LDA run on PbTe2(001) slab [Pa-3], film thickness 11.4 Å finished: surface ionization potential (IP) = 4.5 eV
r²SCAN run on CP2Zr6 [C2/m] finished: K0 = 141 GPa
r²SCAN run on In2SbZr [P4mm] finished: average volume per atom = 24 Å^3/atom
r²SCAN run on zinc hexafluorotitanate [Fm-3m] finished: bulk/shear modulus ratio = 2.57, P-wave velocity VP = 6.70 km s⁻¹, transverse acoustic velocity = 3.39 km s⁻¹, average speed of sound = 3.80 km s⁻¹, Debye temperature TD = 463 K, minimum lattice thermal conductivity = 1.3 W/(m K)
r²SCAN with independent particles and HSE06's gap run on parascandolaite (potassium magnesium trifluoride), single point on the r2SCAN geometry finished: high-frequency relative permittivity = 1.99 [lab value: electronic permittivity 1.85 (single crystal, infrared reflectivity at room temperature)]
r²SCAN+U run on Cl2F4MoTl2 [C2/m] finished: Vzz(Cl) = 10.6 ×10²¹ V/m², asymmetry parameter η of the Cl EFG tensor = 0.12, abs(CQ) for Cl = 21.0 MHz, highest ν_NQR(Cl) = 10.5 MHz, Vzz(F) = 7.51 ×10²¹ V/m², asymmetry parameter η of the F EFG tensor = 0.70
HSE06 + SOC run on palmierite-type strontium orthovanadate, p-type carriers finished: maximum power factor per unit relaxation time (PF/τ) at room temperature = 27 ×10¹⁰ W/(m K² s), maximum power factor per unit relaxation time (PF/τ) at 600 K = 40 ×10¹⁰ W/(m K² s), maximum power factor per unit relaxation time (PF/τ) at 900 K = 41 ×10¹⁰ W/(m K² s)
r²SCAN run on MnO8TaV2(110) slab [Cmmm], outermost layer 2 O, subsurface 2 V and, on the other side, outermost layer 2 O, subsurface MnTa finished: surface energy γ̄ (mean of top and bottom surfaces) = 1.07 J/m2, azimuthally averaged mean surface stress (tensile > 0) = 1.3 N/m
r²SCAN run on CGa2Ru2Y [P4/mmm] finished: resistivity × MFP, worst axis = 14.3 ×10⁻¹⁶ Ω m²
r²SCAN run on B6ScTa2 [P6/mmm] finished: average volume per atom = 9 Å^3/atom
r²SCAN+rVV10 run on ordered Rb0.75K0.25Br [Cmmm] finished: E_hull = 6 meV per atom, atomisation energy per atom = 3.15 eV atom⁻¹, density ρ = 3.29 g/cm³
r²SCAN run on Cd2GeNa2Sn [P-6m2] finished: ΔEf = -0.1 eV atom⁻¹
r²SCAN+rVV10 run on BaLa2Se4 [Pnma], for T = 600 K finished: median mean free path of heat-carrying phonons = 6.6 nm, median group velocity vg of the heat carriers = 1.7 km s⁻¹, median relaxation time of heat-carrying phonons = 3.7 ps
r²SCAN+rVV10 run on VTe [P4/nmm], at 300 K finished: κph ∥ a = 13 W/(m K), LTC along the b-axis = 13 W/(m K), lattice thermal conductivity κl in the c direction = 2.1 W/(m K)
r²SCAN run on AlGa3Y3 [C2/m] finished: plasma energy ħω_p = 2.21 eV, Fermi velocity vF (rms) = 3.29 ×10⁵ m/s, resistivity–mean free path product (ρλ) = 35.9 ×10⁻¹⁶ Ω m², smallest intraband plasma frequency = 1.99 eV, maximum plasma frequency = 2.33 eV, resistivity × MFP along the best axis = 32.2 ×10⁻¹⁶ Ω m²
r²SCAN run on LiMoS2 [P-1] (remark: without LO-TO splitting) finished: highest optical phonon frequency at Γ = 425 1/cm
r²SCAN run on ordered In0.75Al0.25N [Cm] (remark: signs depend on the cell's orientation) finished: lattice contribution to the linear electro-optic coefficient r21 = -0.95 pm/V, lattice contribution to the linear electro-optic coefficient r33 = -0.39 pm/V, lattice contribution to the linear electro-optic coefficient r23 = -0.48 pm/V, lattice contribution to the linear electro-optic coefficient r62 = -0.56 pm/V, lattice contribution to the linear electro-optic coefficient r13 = 1.09 pm/V, lattice contribution to the linear electro-optic coefficient r42 = -0.35 pm/V
r²SCAN+rVV10 and r²SCAN run on rock-salt cesium bromide [Fm-3m] finished: vibrational frequency with the highest IR intensity = 81 1/cm, band strength A of the most intense IR absorption = 86.2 km/mol, IR intensity summed over all modes = 86.2 km/mol, maximum polar LO phonon wavenumber = 113 1/cm [lab value: CsBr (Pm-3m): zone-centre LO phonon 112 cm⁻¹ (infrared reflectivity oscillator fit)]
r²SCAN run on C3Mg2Ti5 [R-3m] finished: density ρ = 3.73 g/cm³, E_hull (compound itself excluded from the hull) = 32 meV per atom, atomisation energy per atom = 5.61 eV atom⁻¹, N(EF) = 0.48 per eV per atom
HSE06 + SOC run on Au2BaSe2 [I41/amd], p-type carriers finished: maximum power factor per unit relaxation time (PF/τ) at room temperature = 12 ×10¹⁰ W/(m K² s), maximum power factor per unit relaxation time (PF/τ) at 600 K = 29 ×10¹⁰ W/(m K² s), maximum power factor per unit relaxation time (PF/τ) at 900 K = 42 ×10¹⁰ W/(m K² s)
r²SCAN+rVV10 run on AgAu2FrS2 [C2/m] finished: E_hull = 0.0 meV per atom, density ρ = 7.62 g/cm³, E_form (SOC) = -0.496 eV atom⁻¹
PET-OMat-S (machine-learned potential) run on Ag2AuSc [I4/mmm] finished: lowest zone-centre optic mode frequency (negative when imaginary) = 87.52 1/cm
r²SCAN run on AgIn3La3Rh2 [P31m], neutral antisite Rh on the La sublattice (RhLa), supercell of 27 atoms (remark: doubtful: the average over energy may be far from the value at the Fermi level itself, and can even change the other way) finished: D(E) averaged from about 0.4 eV below to about 0.4 eV above EF = 0.586 states/eV per atom
r²SCAN run on C8Sb2Zr9(0001) slab [R-3m] finished: surface energy = 0.1 J/m2
r²SCAN run on O6RhSbSn [Pc] finished: lattice contribution to the thermal conductivity at room temperature, maximized over direction (Boltzmann equation, r2SCAN functional) = 24.65 W/(m K)
r²SCAN+rVV10 run on AgCa2Si [R3m] finished: average Bader volume of Ca = 27.1 Å³, average Bader volume of Ag = 29.8 Å³, average Bader volume of Si = 34.1 Å³
r²SCAN+U+rVV10 run on C10H28Co2N2O18 [P-1] finished: elastic tensor component C44 = 20.9 GPa, elastic tensor component C55 = 16.5 GPa, elastic tensor component C66 = 14.3 GPa, elastic tensor component C14 = 0.8 GPa, elastic tensor component C15 = 7.9 GPa, elastic tensor component C16 = -7.7 GPa
r²SCAN run on IrNb4Rh3 [Pmmm] finished: plasma energy ħω_p = 6.95 eV, Fermi velocity vF (rms) = 6.13 ×10⁵ m/s, resistivity–mean free path product (ρλ) = 6.65 ×10⁻¹⁶ Ω m², smallest intraband plasma frequency = 6.17 eV, maximum plasma frequency = 7.32 eV, resistivity × MFP along the best axis = 6.03 ×10⁻¹⁶ Ω m²
r²SCAN with HSE06 band edges run on GaSb(001)/Zn interface (remark: this method failed a lab check: a barrier's change between two contacts on one III–V crystal; this method failed a lab check: a barrier's change between two nitrides or other such compounds on Si or Ge) finished: Ec − EF at the interface = 0.432 eV, EF − Ev at the interface = 0.106 eV
r²SCAN run on Nb4Zn5 [I4/mmm] finished: λ at the reflectance dip = 430 nm, reflectance at the local minimum of the reflection spectrum = 49 %
r²SCAN run on Al12Au7La2 [P-3] finished: electronic density of states N(EF) with SO coupling = 0.32 per eV per atom
r²SCAN+U shifted to the HSE06 gap run on Co4O9Ta2 [P-3c1] finished: no(589 nm) = 2.20, refractive index for 589 nm light polarised parallel to the c-axis = 2.11